ferric antimonate (space group Cmmm)
functional: DFT-PBEsol
remark: doubtful: it relaxed to a cell whose proportions differ from the given one's by over 8%
magnetic moment per atom: 0.75 μB/atom

Cu3Au-type VPt3, +3% biaxial strain in the (001) plane
functional: LDA (VWN)
magnetic moment per atom: 0.32 μB/atom
experiment: unstrained VPt3 (Pm-3m): saturation moment per atom = 0.025 μB (4.2 K, high-field magnetization to 150 kOe)

Zr4TiZn5 (space group P4/mmm)
functional: DFT-r2SCAN
magnetic moment per atom: 0.00 μB/atom

Ca2 Cu1 Se3 (space group Pnma)
functional: DFT-r2SCAN
magnetic moment per atom: 0.00 μB/atom

Co2 Nb1 (space group P6_3/mmc), -3% biaxial strain in the (10-10) plane
functional: DFT-PBEsol
magnetic moment per atom: 0.26 μB/atom

Ge1 La1 Sc1 (space group P4/nmm)
functional: DFT-r2SCAN
magnetic moment per atom: 0.58 μB/atom

Co2 Mn1 Ni8 (space group C2/m)
functional: DFT-r2SCAN
magnetic moment per atom: 1.18 μB/atom

K1 Li1 Se3 U1 (space group Cmcm)
functional: r2SCAN+rVV10
magnetic moment per atom: 0.33 μB/atom

Al2 Cr1 V3 (space group Cmmm)
functional: DFT-r2SCAN
magnetic moment per atom: 0.00 μB/atom

MgMnPt4Au2N2 (space group I4/mmm)
functional: AM05
remark: not the ground state
magnetic moment per atom: 0.36 μB/atom

C4 Mg3 Na1 O12 (space group R32)
functional: DFT-r2SCAN
magnetic moment per atom: 0.05 μB/atom

neptunium(III) iodide (0001) surface (space group P6_3/m), 9.1 Å film
functional: LDA+U
remark: not the ground state
magnetic moment per atom: 1.00 μB/atom

U2ZrSe6 (space group C2/m)
functional: r2SCAN+rVV10
magnetic moment per atom: 0.44 μB/atom

Tl2CuCl3F (space group Cmmm)
functional: DFT-r2SCAN
magnetic moment per atom: 0.00 μB/atom

Ca1 Ge4 O9 (space group C2)
functional: DFT-r2SCAN
magnetic moment per atom: 0.00 μB/atom

Co7 Ni5 (space group Pmm2), +1% uniaxial strain along [001]
functional: HISS
magnetic moment per atom: 1.60 μB/atom

P1 Sr2 (space group R-3m)
functional: r2SCAN+rVV10
magnetic moment per atom: 0.27 μB/atom

FeCl2 (space group C2/m)
functional: r2SCAN+U+rVV10
magnetic moment per atom: 0.00 μB/atom
experiment: FeCl2 (R-3m): saturation moment per atom = 1.467 μB (single crystal, in a saturating field, 4.2 K, saturation magnetisation above the metamagnetic transition)

HfP2Se7 (space group C2/m)
functional: r2SCAN+rVV10
magnetic moment per atom: 0.00 μB/atom

δ′-strontium metasilicate
functional: DFT-r2SCAN
magnetic moment per atom: 0.00 μB/atom

C2 Cr5 Se1 (space group P1)
functional: DFT-r2SCAN
magnetic moment per atom: 0.51 μB/atom

Co3Zn (space group P-6m2), (11-20) surface, 6.3 Å film
functional: DFT-r2SCAN
magnetic moment per atom: 1.33 μB/atom

C17H14CoN2O4 (space group P-1)
functional: r2SCAN+rVV10
magnetic moment per atom: 0.08 μB/atom

Ag1 Al1 Cs1 F6 (space group Pnma)
functional: DFT-r2SCAN
magnetic moment per atom: 0.00 μB/atom

ordered CoI0.5Br1.5 (space group C2)
functional: r2SCAN+U
magnetic moment per atom: 0.00 μB/atom

BaVS3 (space group Pm-3m), at 4 GPa
functional: mBEEF
remark: doubtful
magnetic moment per atom: 0.20 μB/atom

Ce1 K3 O9 Ta2 (space group P-3m1)
functional: DFT-r2SCAN
magnetic moment per atom: 0.07 μB/atom

Co3 Fe1 Mn1 Ni3 (space group Cccm), -2% biaxial strain in the (001) plane
functional: DFT-HSE06
magnetic moment per atom: 1.85 μB/atom

Na1 O8 Os1 P2 (space group C2/m)
functional: DFT-r2SCAN
magnetic moment per atom: 0.00 μB/atom

C14 HfFe2 (space group P6_3/mmc)
functional: DFT-r2SCAN
magnetic moment per atom: 1.23 μB/atom
experiment: HfFe2 (Fd-3m): saturation moment per atom = 1.12 μB (4.2 K, saturation magnetization)

Zr2Ta2CoIrSi4 (space group C222)
functional: DFT-HSE06
magnetic moment per atom: 0.33 μB/atom

Al2 As2 Fe2 O17 Sr7 Ti4 (space group I4/mmm)
functional: DFT-r2SCAN
magnetic moment per atom: 0.00 μB/atom